DFT results

Nb2MoAu (Ama2) by r2SCAN => volumetric mass density 11.63 g/cm3, atomization energy per atom 5.51 eV atom⁻¹, electronic density of states at the Fermi level N(E_F) 1.31 per eV per atom
CoCuAl3 (P3m1) by EAM (force field) => V/N 15.7 Å³ per atom
BaPdF6 (R-3m) by r2SCAN => V/N 14.5 Å³ per atom
corderoite (Hg3S2Cl2) (I213) by HSE06 => theoretical direct band gap 3.14 eV [measured: optical gap 3.2 eV]
Lu5Pt3 (P63/mcm) by r2SCAN => enthalpy of formation -1.11 eV atom⁻¹
Bi2OS2 (P4/nmm), 2D sheet, 1L by PBE+D3(BJ) => theoretical band gap 0.96 eV [measured: Bi2OS2 (P4/nmm): optical gap 0.99 eV (from a Tauc plot that assumes a direct transition, at an unstated temperature, by diffuse reflectance, on a powder)]
Hg4Te3S (P-43m) by LDA => S-wave velocity of the polycrystalline material 1.281 km s⁻¹, elastic-constant Debye temperature T_D 137.1 K
AgBiS2 (R-3m) by HSE06 => theoretical direct band gap 1.83 eV
Rh2O3(II)-type Fe2O3 by r2SCAN+U+rVV10 => volumetric mass density 5.42 g/cm3, decomposition energy (negative if stable) 54 meV per atom [measured: Fe2O3 (hexagonal, R-3c): density 5.25 g/cm³ (298 K)]
NiMn2Cr2Se6 (R-3) by r2SCAN => maximum atomic magnetic moment μ_max 4.28 μ_B, min(E_non-FM) − E_FM -75 meV per magnetic atom
VO(AsO4) (P4/n), neutral missing O atom by r2SCAN => vacancy-induced change in total magnetic moment 0.00 μ_B
CsLiMgSn (Pmn21) by HSE06 => theoretical direct band gap 0.49 eV
MgSn3SbTe3 (Pm-3m) by PBEsol with the coupling to phonons => linear specific heat coefficient 8.55 mJ/(mol K²)
Na2LiAs (P63/mmc) by r2SCANh => theoretical band gap 1.45 eV
NiHfS2 (P3m1), temperature: 600, doping: 21 by scattering in proportion to the density of states in r2SCAN with spin-orbit coupling => Seebeck coefficient at 600 K and an electron concentration of 10²¹ cm⁻³ with a scattering rate proportional to the density of states -78 uV/K, thermopower at 600 K for hole doping of 10²¹ cm⁻³ in the DOS scattering model -18 uV/K
Bi2SiO5 (Cmc21) by r2SCAN => volumetric mass density 7.82 g/cm3, decomposition energy (negative if stable) 11 meV per atom, atomization energy per atom 4.91 eV atom⁻¹
KZnScSe3 (Cmcm) by r2SCAN+rVV10 => lowest optical phonon frequency 50 1/cm, maximum zone-center phonon frequency with LO-TO splitting 289 1/cm, total hyperbolic bandwidth 146 1/cm, lowest polar phonon frequency 91 1/cm
Ba3Al2Si2 (Immm), (001) surface by PBE => specific surface energy 0.27 J/m²
Zn3SnO2N2 (Pm) by r2SCAN => enthalpy of formation -0.82 eV atom⁻¹
NaTaWO6 (Imma) by r2SCAN => theoretical band gap 3.37 eV
monoclinic Sr2FeWO6 by r2SCAN+U => enthalpy of formation -2.68 eV atom⁻¹
2H-TaS2 (P63/mmc), sheet, 1 layer by PBE+D3(BJ) => energy of cleavage 0.56 J/m²
CaThN2 (I41/amd) by r2SCAN+rVV10 => volumetric mass density 7.51 g/cm3, decomposition energy (negative if stable) -175 meV per atom, atomization energy per atom 6.24 eV atom⁻¹
β′-TaRu by r2SCAN => volumetric mass density 14.89 g/cm3, atomization energy per atom 7.48 eV atom⁻¹, electronic density of states at the Fermi level N(E_F) 0.92 per eV per atom [measured: density 14.83 g/cm³ (L1_0)]
Li2AgF4 (I4/mmm) by r2SCAN => volumetric mass density 4.01 g/cm3, decomposition energy (negative if stable) 109 meV per atom, atomization energy per atom 3.64 eV atom⁻¹
Rb2S2 (Immm) by HSEsol => V/N 36.0 Å³ per atom [measured: Rb2S2 (R-3m): volume 39.38 Å³/atom (diffraction)]
KOCN (Pbcm) by r2SCAN => volumetric mass density 2.10 g/cm3, atomization energy per atom 5.11 eV atom⁻¹
K3Bi2Br9 (P321) by HSE06 => theoretical direct band gap 3.48 eV
KCaBi (Pnma) by r2SCAN+rVV10 => shear modulus 13.4 GPa, modulus of elasticity in tension 33.9 GPa
Al2PSb (P-4m2), uniaxial strain ε = -1.2% along [110] by LDA => strain energy per atom 0.778 meV per atom, longitudinal stress in uniaxial tension (+) or compression (−) -0.857 GPa
Rb6Tl8O6Te (R-3) by r2SCAN+rVV10 => volumetric mass density 6.14 g/cm3, decomposition energy (negative if stable) 182 meV per atom, atomization energy per atom 2.89 eV atom⁻¹
antifluorite Li2S, -2.4% isotropic strain within the (111) plane by PBEsol => bulk modulus K 48 GPa [measured: unstrained Li2S (Fm-3m): bulk modulus 52 GPa]